Computed values

[r2SCAN] Ga2NiCo [P4/mmm]: compression modulus = 179 GPa
[r2SCAN] 4H-ZnSe: atomic volume = 22.8 Å^3/atom [experiment: ZnSe (F-43m): volume = 22.55 Å³/atom (diffraction)]
[r2SCAN+rVV10] SnGa4Sb2Te [I-4]: enthalpy of formation = -0.18 eV atom⁻¹
[r2SCAN+rVV10 shifted to the HSE06 gap] elpasolite LaNaCs2Cl6: long-wavelength limit of the optical refractive index n_∞ = 1.65, high-frequency dielectric constant = 2.73, optical constant n at 589 nm = 1.67, Abbe number = 46, E_onset (direct absorption, α = 1/μm) = 6.61 eV, calculated absorption onset relative to the band gap = 0.08 eV
[HSE06 + SOC] SiGe (78.125% Ge)/Ge grown on Si0.21875Ge0.78125(001): conduction-band offset (Ge minus Si0.21875Ge0.78125) = 0.000647 eV, valence-band offset (Si0.21875Ge0.78125 minus Ge) = -0.226 eV, calculated bandgap of Si0.21875Ge0.78125 = 0.933 eV, calculated bandgap of Ge = 0.708 eV
[r2SCAN with HSE06 band edges] HgCuAgGeS4 [I-4], Ag vacancy (V_Ag), in the growth that favours it most: defect formation energy E^f for a mid-gap Fermi level = 0.48 eV
[r2SCAN] In3AuO6 [P-1]: enthalpy of formation = -1.40 eV atom⁻¹
[r2SCAN] Ba3InRuIrO9 [P63mc]: hull distance = 10 meV/atom, atomisation energy per atom = 5.24 eV atom⁻¹, ρ_calc = 7.58 g cm⁻³, SOC-corrected formation energy = -2.085 eV atom⁻¹
[r2SCAN+U shifted to the HSE06 gap] CrVF5 [C2/c]: calculated absorption onset relative to the band gap = 0.00 eV, E_onset (direct absorption, α = 10/μm) = 3.52 eV, direct-transition absorption coefficient α(589 nm) = 0.00 per μm, theoretical maximum power conversion efficiency of a 0.5 μm thick solar cell from direct absorption = 12.3 %
[rev-vdW-DF2] InGeS3 [P-31m]: hole effective mass (harmonic mean over directions) = 1.088 m0, isotropic shear modulus μ (Hill approximation) = 18.06 GPa, VRH-averaged elastic modulus E = 45.84 GPa, stiffness matrix element C11 = 109.9 GPa, stiffness matrix element C12 = 34.25 GPa
[r2SCAN] K2Be(SeO4)2·2H2O [P21/c], (100) surface, ending in O over O and H: surface energy γ = 0.27 J/m2
[r2SCAN+rVV10] C13H17ClN2O [P-1]: elastic modulus c45 = -0.7 GPa, elastic modulus c46 = -0.1 GPa, elastic modulus c56 = 0.4 GPa
[r2SCAN0] Sn4Mg3GeO8 [Pm], at 6 GPa: calculated band gap = 1.71 eV
[r2SCAN] ScY3 [Pmm2]: net magnetic moment μ = 0.68 Bohr magnetons per atom
[r2SCAN+rVV10] a-HfO2–ZrO2–Al2O3–TiO2 (54.8 mol% HfO2, 26.9 mol% ZrO2, 7.5 mol% Al2O3, 10.8 mol% TiO2) (remark: a learned potential made the glass): density d = 7.35 g cm⁻³
[r2SCAN+DMFT at 600 K with a fixed double counting] Mo3NiLi2N6 [P6_322], double counting: fixed, bands: r2scan, kelvin: 600: magnetic-ion PDOS normalized to the total DOS at the poorer DMFT gap edge (0 when the gap is absent or determined by a wide band) = 0.00 %
[PBEsol+DMFT] AgCu3O4 [Pmmm]: maximum long-time d-shell magnetic moment in the paramagnetic phase = 0.880 μB, largest instantaneous d-shell magnetic moment = 0.964 μB
[r2SCAN+rVV10] Al2Si2O9H4 [Cc]: average on-site harmonic force constant for aluminum = 347 N/m, average on-site harmonic force constant for hydrogen = 288 N/m, average on-site harmonic force constant for silicon = 788 N/m, average on-site harmonic force constant for oxygen = 424 N/m
[r2SCAN] ZnCa3O [I4/mcm]: ρ_calc = 3.03 g cm⁻³, formation energy with respect to competing phases = 53 meV/atom, atomisation energy per atom = 3.45 eV atom⁻¹, density of states at the Fermi level = 0.54 per eV per atom
[HSE06] MnB2TiO6 [R-3], neutral Ti vacancy (V_Ti), 40-atom cell (remark: doubtful): calculated width of the largest electronic gap close to E_F = 1.322 eV
[r2SCAN+rVV10 with HSE06 band edges] NaYS2(0001) (R-3m)/Ba2ZnAs2(010) (Ibam): valence-band offset (NaYS2 minus Ba2ZnAs2) = -2.05 eV, conduction-band offset (NaYS2 minus Ba2ZnAs2) = 0.0128 eV
[r2SCAN] Zn2Ba2AsPO [Cm]: temperature derivative of the valence band maximum energy at 300 K without thermal expansion = 0.15 meV/K, zero-point renormalization of the valence band maximum at fixed lattice parameters = 51 meV, fixed-lattice ΔE_VBM(300 K) = 78 meV
[r2SCAN with HSE06 band edges] Ti7LiCs3O16 [P1], Al-for-Ti substitution (Al_Ti), site 1a at 0.2 0.1 0.62: number of unpaired electrons in the +1 charge state = 0.00, number of unpaired electrons in the 0 charge state = 1, number of unpaired electrons in the -1 charge state = 0.00
[r2SCAN] GaNiHf4 [P4/mcc]: volume magnetization μ_0M = 0.053 T, spin polarization ratio at the Fermi level = -2 %